DFT results

CaLa2Cu2O6 [I4/mmm], V_La⁰ center, La-rich limit | r²SCAN | unrelaxed formation energy 12.44 eV
Ti4Mn2Ga5 [P2/m] | r²SCAN | states at the Fermi level per eV per atom of its element (Ti 3d) 0.94 | states at the Fermi level per eV per atom of its element (Mn 3d) 0.40 | states at the Fermi level per eV per atom of its element (Ga 4s) 0.015 | states at the Fermi level per eV per atom of its element (Ga 4p) 0.16
Hf2TiTe4 [C2/m] | r²SCAN+rVV10 | bulk modulus 59 GPa
CaMg3Sn2 [C2/m] | r²SCAN | plasma frequency 2.32 eV | rms Fermi velocity 3.92 ×10⁵ m/s | resistivity times mean free path 41.5 ×10⁻¹⁶ Ω m² | lowest plasma frequency 1.92 eV | highest plasma frequency 2.64 eV | resistivity times mean free path along best axis 32.4 ×10⁻¹⁶ Ω m²
BiAs5Se6Te3 [P3m1], cell parameters taken from BiSb5Se6Te3 | HSE06+D3 | calculated band gap 0.49 eV
Ac2GeTe [R-3m] | r²SCAN+rVV10 | plasma frequency 0.50 eV | rms Fermi velocity 3.19 ×10⁵ m/s | resistivity times mean free path 711 ×10⁻¹⁶ Ω m² | lowest plasma frequency 0.39 eV | highest plasma frequency 0.55 eV | resistivity times mean free path along best axis 619 ×10⁻¹⁶ Ω m²
AgNb3O8 [Ibam], (101) surface, outermost layer half a plane of O, subsurface 2 O, from the bulk band edges | HSE06 | surface ionization energy 7.85 eV
CaPdZnGa [R3m] | r²SCAN | states at the Fermi level 0.51 per eV per atom
Nb12IrIn3 [Pmmm] | r²SCAN | permittivity at 633 nm (ε1) -6.2 | permittivity at 633 nm (ε2) 32
La3NpO6Cl3 [P6_3/m] | HSE06 | calculated least direct gap 3.19 eV
ZnMoF5 [C2/c], (001) surface, outermost layer half a plane of ZnF, subsurface F, from the bulk band edges | HSE06 | surface ionization energy 8.28 eV
In5SnSb3Te [P1] | r²SCAN+SOC (remark: The undoped crystal's own electrons and holes change the coefficient by 10 μV/K or more up to 10¹⁹ per cm³ at 300 K, up to 10¹⁹ at 600 K and up to 10²⁰ at 900 K, and the second set's often at heavier doping and lower temperature too. Those values, of which some even have their sign reversed, hang on the gap, and on giving electrons and holes the same relaxation time. r2SCAN usually makes a gap too narrow. HSE06 gives these bands a gap of 0.12 eV) | undoped Seebeck coefficient (300 K) -75 μV/K | undoped Seebeck coefficient (600 K) -62 μV/K | undoped Seebeck coefficient (900 K) -73 μV/K
Sr2Sb2O5 [Pnma], temp. 600 K | r²SCAN | median speed (heat carriers along the worst direction) 1.6 km/s | median lifetime (heat carriers along the worst direction) 7.7 ps
Li2Mn5O10 [P-1] | HSE06 | calculated band gap 1.97 eV
Fm-3m TiC(100) on P42/nmc ZrO2(100) | r²SCAN+rVV10 | shortest distance across 1.98 Å | interface dipole 0.83 eV
Na3WN3 [P2_1/c], ISPIN = 1 | r²SCAN | volume 15.6 Å³ per atom; vs lab value: Na3WN3 (Cc): volume 15.37 Å³/atom (293 K, diffraction)
Cu15ZnAl4 [P4/mmm] | r²SCAN | unscreened plasma energy of free electrons 8.36 eV | least unscreened plasma energy over polarisations 8.10 eV | lowest plasmon 13.78 eV | plasmonic quality −ε1/ε2 at 633 nm 4.9 | sunlight absorbed by an opaque piece 20 % | daylight through a 10 nm film 56 %
Y6WO12 [R-3] | r²SCAN+rVV10 | formation energy -3.68 eV per atom; vs lab value: formation enthalpy -6694 kJ/mol, or -3.6515 eV/atom
chromium(VI) oxide (CrO3) [P2_1/c] | r²SCAN+rVV10 | highest phonon frequency 1112 cm-1 | highest longitudinal phonon frequency at gamma 1112 cm-1 | mean phonon frequency 437 cm-1 | Debye temperature of the mean phonon frequency 837 K | widest phonon gap 157 cm-1 | zero point energy 81.2 meV/atom
CsK5Ru2O9 [Pnma] | r²SCAN | magnetic moment 0.00 μB per atom
amorphous Zr85Ta9Si6 oxide | r²SCAN+rVV10 (remark: a learned potential made the glass) | mean Born charge (O) -2.53 e | mean Born charge (Si) 3.66 e | mean Born charge (Ta) 6.01 e | mean Born charge (Zr) 5.22 e
Co3Rh4O12 [Im-3] | r²SCAN+U | log moment slope with log volume 0.56 | hydrostatic bulk modulus 237 GPa
RbKPdC2 [P3m1] | vdW-DF-C09 | formation energy 0.04 eV per atom
IrCo4 [I4/m] | r²SCAN | magnetic moment 1.65 μB per atom
Cu2TeBr6 [R-3] | PBEsol+D3(BJ) | volume 25.6 Å³ per atom
SrMgSi [Pnma], uniaxial strain ε = +1% along [100] | HSE06 | lattice constant a 7.881 Å | lattice constant b 4.585 Å | lattice constant c 8.439 Å | density 3.050 g/cm³ | mean distance to the nearest neighbour 2.939 Å | shortest distance from Mg to its first shell of neighbours 2.781 Å
C2H2BrN3Zn [P21/c] | r²SCAN+rVV10 | shear modulus 5.8 GPa | Young's modulus 15.5 GPa | Poisson ratio 0.33 | density 2.69 g/cm³ | hydrostatic bulk modulus 14.5 GPa | universal anisotropy index 2.2
GaAl3As4 [P3m1], V_Al⁰ center (site 6 of 6), supercell of 64 atoms | r²SCAN+D4 (remark: doubtful: the moment doesn't fit the electron count, so bands are partly filled on this k-mesh) | net spin moment of the cell 1.206 μB | largest spin moment on one atom 0.309 μB
BOF [Pbca] | r²SCAN, of the electrons alone, at long wavelengths | birefringence 0.092 | refractive index 1.474
strontium hydride bromide (001)/indium(I) iodide (010) heterojunction | r²SCAN+rVV10 with HSE06 band edges | valence offset (film less substrate) -2.21 eV | conduction offset (film less substrate) 1.15 eV
CdZnSnO4 [Imma] | r²SCAN | lowest optical phonon at the zone centre (negative if imaginary) 55.32 cm⁻¹ | mean lattice thermal conductivity at 300 K 8.152 W/(m K) | mean lattice thermal conductivity at 300 K with a single isotope of each element 8.309 W/(m K)
Pd4Au2Ga [P1] | r²SCAN | resistivity times mean free path along worst axis 18.7 ×10⁻¹⁶ Ω m²